Simulation summary

Compound	Space group	Functional	Remark	Result	experimental value
ZnKSb	P6₃/mmc	HSE06	-	calculated min. direct gap 1.42 eV; calculated SOC-corrected band gap 1.20 eV; calculated SOC-corrected minimum direct gap 1.20 eV	-
EuAsO₂Cl	P2₁/m	HSE06	-	calculated min. direct gap 2.43 eV	-
C₄H₁₂Cu₃N₂₀	P1̄	HSE06	-	calculated min. direct gap 2.45 eV	-
C₃H₉Al₃NO₁₄P₃	Cc	HSE06	-	calculated min. direct gap 6.64 eV; calculated SOC-corrected band gap 6.62 eV	-
AuAgO₃	C2	HSE06	-	calculated min. direct gap 2.05 eV	-
orthorhombic lanthanum indate	Pnma	GW (G0W0 from r2SCAN)	-	calculated min. direct gap 4.70 eV; Z factor at the valence band edge 0.78; spectral weight of the quasiparticle peak at the CBM 0.83; calculated SOC-corrected band gap 4.70 eV; calculated SOC-corrected minimum direct gap 4.70 eV	-
HoPSe4	P-1	HSE06	4f levels left out	calculated min. direct gap 2.03 eV	-
RuPtO₄	P2₁/c	r2SCAN	-	calculated min. direct gap 0.44 eV; calculated SOC-corrected band gap 0.40 eV	-
KRb₃Cl₄	Pm3̄m	HSE06	-	calculated min. direct gap 6.37 eV; calculated SOC-corrected band gap 6.33 eV	-
ZnAu2F8	C2/m	HSE06	-	calculated min. direct gap 3.58 eV; calculated SOC-corrected band gap 3.52 eV; calculated SOC-corrected minimum direct gap 3.54 eV	-
AsOF	Pna2₁	HSE06	-	calculated min. direct gap 5.63 eV; calculated SOC-corrected band gap 5.42 eV	-
Cu₂SrF₈	I4̄	HSE06	-	calculated min. direct gap 3.99 eV; calculated SOC-corrected band gap 3.91 eV	-
BaAlF5	P212121	HSE06	-	calculated min. direct gap 10.01 eV; calculated SOC-corrected band gap 10.01 eV	-
AlGa₂N₃	Imm2	HSE06	-	calculated min. direct gap 3.77 eV; density 5.23 g/cm^3; formation energy ΔE_cp relative to the most competing phases 15 meV/atom	AlGa2N3 (alloy, P63mc): band gap 4.09 eV (film, photoluminescence peak)
BeBa₂P₂	Ibam	r2SCAN+rVV10	-	calculated min. direct gap 0.77 eV	-
V₂NiBaK₂O₈	P3̄m1	HSE06	-	calculated min. direct gap 5.12 eV; calculated SOC-corrected band gap 5.04 eV	-
Rb2Li2SiO4	P-1	HSE06	-	calculated min. direct gap 5.83 eV; calculated SOC-corrected band gap 5.73 eV	-
RhPS₄	P1̄	HSE06	-	calculated min. direct gap 2.21 eV; calculated SOC-corrected band gap 2.11 eV	-
rock salt silver chloride	-	HSEsol	-	calculated min. direct gap 4.50 eV	smallest direct gap 5.1 eV (roughly, at an unstated temperature, from the absorption edge)
MgBiF₆	R3̄	HSE06	-	calculated min. direct gap 3.56 eV	-
AgSbBr₄	C2/c	HSE06	-	calculated min. direct gap 2.89 eV; calculated SOC-corrected band gap 2.65 eV; calculated SOC-corrected minimum direct gap 2.74 eV	-
Cr₂MgCuBa₂F₁₄	C2/c	HSE06	-	calculated min. direct gap 4.43 eV	-
CsPbTeF	P-6m2	HSE06	-	calculated min. direct gap 1.80 eV	-
Mg(HF2)2	Fddd	r2SCAN	-	calculated min. direct gap 8.45 eV	-
Hg₂RbCsF₈	I4̄	r2SCAN	-	calculated min. direct gap 0.86 eV; calculated SOC-corrected band gap 0.79 eV	-
Hf₇Ba₂O₁₆	R3̄	HSE06	-	calculated min. direct gap 5.93 eV; calculated SOC-corrected band gap 5.71 eV	-
RhKTe₂	P3̄m1	HSE06	-	calculated min. direct gap 1.55 eV; calculated SOC-corrected band gap 0.60 eV; calculated SOC-corrected minimum direct gap 1.36 eV	-
CuHgPaTe3	P21/m	HSE06	-	calculated min. direct gap 0.93 eV; calculated SOC-corrected band gap 0.69 eV; calculated SOC-corrected minimum direct gap 0.74 eV	-
BiSrCs	P4/nmm	HSE06	-	calculated min. direct gap 1.46 eV; calculated SOC-corrected band gap 1.01 eV; calculated SOC-corrected minimum direct gap 1.01 eV	-
RbFr₂As	P6₃/mmc	HSE06	-	calculated min. direct gap 0.37 eV; calculated SOC-corrected band gap 0.14 eV; calculated SOC-corrected minimum direct gap 0.28 eV	-
B20 iron monosilicide	-	rVV10	-	calculated min. direct gap 0.18 eV	smallest direct gap 0.07 eV (cubic FeSi (B20), single crystal, 7 K, spectroscopic ellipsometry)
Tl₂RbI₃	I4/mmm	r2SCAN+rVV10	-	calculated min. direct gap 2.82 eV; calculated SOC-corrected band gap 2.40 eV	-